r2SCAN+U predicts that Magnéli phase V6O11 (remark: without LO-TO splitting) has a highest Γ-point phonon frequency of 757 cm-1.

PBEsol predicts that ZrHf2GeO8 (I-4) (remark: without LO-TO splitting) has a highest Γ-point phonon frequency of 740 cm-1.

PET-OMAD-S (machine-learned potential) gives In2Rh (P-62m) (remark: without LO-TO splitting) a highest Γ-point phonon frequency of 197 cm-1.

PBEsol predicts that ScHf2N3 (P-3m1) (remark: without LO-TO splitting) has a highest Γ-point phonon frequency of 541 cm-1.

HSE06 predicts that Ir4P4TeSe3 (R3) (remark: without LO-TO splitting) has a highest Γ-point phonon frequency of 432 cm-1.

PBEsol gives antimony telluride (I4_1md) (remark: without LO-TO splitting) a highest Γ-point phonon frequency of 167 cm-1. Experimentally, Sb2Te3 (rhombohedral, R-3m) has a highest zone-centre phonon of 165 cm⁻¹ (Raman spectroscopy).

r2SCAN gives ZnAgLiSiSe3Te (P1) (remark: without LO-TO splitting) a highest Γ-point phonon frequency of 414 cm-1.

PBEsol gives zinc blende cadmium telluride (uniaxially strained by +3% along [001]) (remark: without LO-TO splitting) a highest Γ-point phonon frequency of 142 cm-1. In experiments on unstrained CdTe (F-43m), the highest zone-centre phonon is 141 cm⁻¹ (Raman scattering).

PBEsol gives Ca2BiBr (R-3m) (+2% uniaxial strain along [0001], other dimensions held) (remark: without LO-TO splitting) a highest Γ-point phonon frequency of 194 cm-1.

PET-MAD-S 1.6 (machine-learned potential) predicts that GaAlIn2Se4 (I-42m) (lattice fixed to that of In2AlGaTe4) (remark: without LO-TO splitting) has a highest Γ-point phonon frequency of 346 cm-1.

r2SCAN+U predicts that MnZnO2 (Pna2_1) (remark: without LO-TO splitting) has a highest Γ-point phonon frequency of 533 cm-1.

LDA gives YNaSeTe (R3m) (remark: without LO-TO splitting) a highest Γ-point phonon frequency of 209 cm-1.

MACE-MPA-0 (machine-learned potential) gives LaAs2O4Br (P4/mmm) (remark: without LO-TO splitting) a highest Γ-point phonon frequency of 475 cm-1.

r2SCAN gives HfY2O5 (Pnma) (remark: without LO-TO splitting) a highest Γ-point phonon frequency of 753 cm-1.

r2SCAN predicts that KTmS2 (R-3m) (remark: without LO-TO splitting) has a highest Γ-point phonon frequency of 284 cm-1.

PBEsol predicts that Sr2SeTe (R-3m) (remark: without LO-TO splitting) has a highest Γ-point phonon frequency of 157 cm-1.

HSE06 gives gupeiite (triiron silicide) (uniaxially strained by -1.6% along [001]) (remark: without LO-TO splitting) a highest Γ-point phonon frequency of 309 cm-1.

r2SCAN predicts that CaCuMg14O16 (Pmmm) (remark: without LO-TO splitting) has a highest Γ-point phonon frequency of 657 cm-1.

PET-MAD-S 1.6 (machine-learned potential) predicts that lithium hexafluorotitanate (Fm-3m) (remark: without LO-TO splitting) has a highest Γ-point phonon frequency of 664 cm-1.

PBEsol gives Li2ScBS4 (I-4) (remark: without LO-TO splitting) a highest Γ-point phonon frequency of 599 cm-1.

r2SCAN gives trirutile-type magnesium tantalate (remark: without LO-TO splitting) a highest Γ-point phonon frequency of 891 cm-1.

r2SCAN gives molybdenum diboride (Pmmn) (remark: without LO-TO splitting) a highest Γ-point phonon frequency of 762 cm-1.

MACE-MPA-0 (machine-learned potential) gives GaIn3SbAs3 (R3m) (remark: without LO-TO splitting) a highest Γ-point phonon frequency of 227 cm-1.

PBEsol+D4 gives B1 zinc oxide (uniaxially strained by -1.5% along [111]) (remark: without LO-TO splitting) a highest Γ-point phonon frequency of 250 cm-1. Measurements on unstrained ZnO (P63mc) find a highest zone-centre phonon of 551.7 cm⁻¹ (single crystal, 10 K, inelastic neutron scattering).

PET-OMat-S (machine-learned potential) predicts that WZr2Ge6 (C222) (remark: without LO-TO splitting) has a highest Γ-point phonon frequency of 255 cm-1.

HSE06+D3(BJ) gives Al2Se2S (Cm) (remark: without LO-TO splitting) a highest Γ-point phonon frequency of 476 cm-1.

HSE12s gives W6Ti (R-3m) (remark: without LO-TO splitting) a highest Γ-point phonon frequency of 307 cm-1.

PBEsol predicts that LiNaBi2S4 (P2/m) (remark: without LO-TO splitting) has a highest Γ-point phonon frequency of 263 cm-1.

rVV10 predicts that PtSSe (C2/m) (+2.4% biaxial strain in the (100) plane) (remark: without LO-TO splitting) has a highest Γ-point phonon frequency of 298 cm-1.

r2SCAN predicts that Hf6Pt7Al16 (Fm-3m) (remark: without LO-TO splitting) has a highest Γ-point phonon frequency of 413 cm-1.

r2SCAN predicts that AlIn3As2Sb2 (Pmm2) (uniaxially strained by +1% along [010]) (remark: without LO-TO splitting) has a highest Γ-point phonon frequency of 321 cm-1.

r2SCAN predicts that Rh2Th (P6_3/mmc) (remark: without LO-TO splitting) has a highest Γ-point phonon frequency of 146 cm-1.